SnCd$_3$ [Pm$\bar{3}$m] by HSE06 → G$_{VRH}$ 6.12 GPa, isotropic Young's modulus in the Voigt–Reuss–Hill (VRH) scheme 17.62 GPa, C11 69.66 GPa, C12 38.51 GPa, C13 40.71 GPa, C33 60.89 GPa
VZr$_2$C$_3$ [I4/mmm] by PET-OMat-S (machine-learned potential) → G$_{VRH}$ 157.6 GPa, isotropic Young's modulus in the Voigt–Reuss–Hill (VRH) scheme 381.4 GPa, C11 423.8 GPa, C12 138.6 GPa, C13 93.65 GPa, C33 475.2 GPa
CdAg$_3$ [Pm$\bar{3}$m], lattice fixed to that of Ag$_3$In by PET-OMAD-S (machine-learned potential) → G$_{VRH}$ 31.20 GPa, isotropic Young's modulus in the Voigt–Reuss–Hill (VRH) scheme 83.56 GPa, C11 116.2 GPa, C12 71.69 GPa, C44 39.13 GPa, Poisson's ratio (Voigt–Reuss–Hill average) 0.339
SnHgMg$_2$ [Fm$\bar{3}$m] by LDA → G$_{VRH}$ 19.70 GPa, isotropic Young's modulus in the Voigt–Reuss–Hill (VRH) scheme 52.72 GPa, C11 86.50 GPa, C12 38.22 GPa, C44 17.19 GPa, Poisson's ratio (Voigt–Reuss–Hill average) 0.338
ScCuOTe [P4/nmm] by MACE-MPA-0 (machine-learned potential) → G$_{VRH}$ 27.17 GPa, isotropic Young's modulus in the Voigt–Reuss–Hill (VRH) scheme 72.28 GPa, C11 139.7 GPa, C12 49.54 GPa, C13 46.98 GPa, C33 87.72 GPa
ZnAgCaSi$_2$ [I$\bar{4}$m2] by MACE-MPA-0 (machine-learned potential) → G$_{VRH}$ 36.31 GPa, isotropic Young's modulus in the Voigt–Reuss–Hill (VRH) scheme 93.10 GPa, C11 124.6 GPa, C12 25.24 GPa, C13 52.63 GPa, C33 138.0 GPa
GaPdF$_6$ [P$\bar{1}$] by PET-MAD-S 1.6 (machine-learned potential) → G$_{VRH}$ 32.71 GPa, isotropic Young's modulus in the Voigt–Reuss–Hill (VRH) scheme 78.04 GPa, Poisson's ratio (Voigt–Reuss–Hill average) 0.193, polycrystalline longitudinal sound velocity 4.158 km s⁻¹, transverse sound velocity v$_t$ of the polycrystalline aggregate 2.565 km s⁻¹, θ$_D$ from the mean sound velocity 366.8 K
rutile titanium dioxide by PBEsol → G$_{VRH}$ 110.2 GPa, isotropic Young's modulus in the Voigt–Reuss–Hill (VRH) scheme 284.5 GPa, energy relative to the Pbcn phase 6.87 meV atom⁻¹, Poisson's ratio (Voigt–Reuss–Hill average) 0.291; vs measured: shear modulus = 111.5 GPa (rutile, polycrystal, 298 K), Young's modulus = 283 GPa (rutile, ceramic), Poisson's ratio = 0.28 (296 K, purity 99.6%, sample density 4.01 g/cm3)
ZnPtMg$_4$Ge$_2$ [P$\bar{6}$m2] by PET-OMat-S (machine-learned potential) → G$_{VRH}$ 26.40 GPa, isotropic Young's modulus in the Voigt–Reuss–Hill (VRH) scheme 70.10 GPa, C11 115.0 GPa, C12 79.94 GPa, C13 27.93 GPa, C33 116.9 GPa
Ca$_2$SCl$_2$ [R$\bar{3}$m] by PET-OMat-S+D3(BJ) (machine-learned potential) → G$_{VRH}$ 15.38 GPa, isotropic Young's modulus in the Voigt–Reuss–Hill (VRH) scheme 38.72 GPa, Poisson's ratio (Voigt–Reuss–Hill average) 0.259
HgLiPS$_4$ [I$\bar{4}$] by PET-MAD-S 1.6+D3(BJ) (machine-learned potential) → G$_{VRH}$ 10.69 GPa, isotropic Young's modulus in the Voigt–Reuss–Hill (VRH) scheme 28.61 GPa, C11 37.15 GPa, C12 20.35 GPa, C13 28.28 GPa, C33 42.87 GPa
Rh$_3$NiRu$_4$P$_4$ [P$\bar{4}$3m] by HSE06 → G$_{VRH}$ 64.65 GPa, isotropic Young's modulus in the Voigt–Reuss–Hill (VRH) scheme 179.3 GPa, C11 527.1 GPa, C12 132.2 GPa, C44 23.47 GPa, Poisson's ratio (Voigt–Reuss–Hill average) 0.387
Ga$_3$Zn$_3$SbAs$_2$S$_3$ [Cm] by PET-OMat-S (machine-learned potential) → G$_{VRH}$ 33.69 GPa, isotropic Young's modulus in the Voigt–Reuss–Hill (VRH) scheme 84.55 GPa, Γ-point frequency of the computational cell's topmost phonon branch 294.7 cm⁻¹, energy relative to the composition-weighted average of ZnGaAsS and ZnGaSbS in their R3m forms 2.836 meV atom⁻¹, Poisson's ratio (Voigt–Reuss–Hill average) 0.255, polycrystalline longitudinal sound velocity 4.708 km s⁻¹
FeNaRb$_2$Br$_6$ [Fm$\bar{3}$m] by PBEsol (remark: not the ground state) → G$_{VRH}$ 8.65 GPa, isotropic Young's modulus in the Voigt–Reuss–Hill (VRH) scheme 22.66 GPa, C44 6.58 GPa, highest spin magnetic moment among all atomic sites 3.769 μ_B, Poisson's ratio (Voigt–Reuss–Hill average) 0.309, polycrystalline longitudinal sound velocity 2.823 km s⁻¹
wurtzite CdS [P63mc] by PBEsol+D3(BJ) → G$_{VRH}$ 16.12 GPa, isotropic Young's modulus in the Voigt–Reuss–Hill (VRH) scheme 44.78 GPa, C11 89.88 GPa, C12 59.33 GPa, C13 51.67 GPa, C33 99.96 GPa; vs measured: shear modulus = 15 GPa (hexagonal, polycrystal, 293 K), Young's modulus = 45 GPa, C11 = 83.1 GPa (single crystal, 298 K), C12 = 50.4 GPa (single crystal, 298 K), C13 = 51 GPa, C33 = 93.6 GPa (hexagonal, single crystal, constant electric field)
RhCu2Al [P4mm] by PET-OMat-S (machine-learned potential) → G$_{VRH}$ 59.45 GPa, isotropic Young's modulus in the Voigt–Reuss–Hill (VRH) scheme 158.3 GPa, Poisson's ratio (Voigt–Reuss–Hill average) 0.332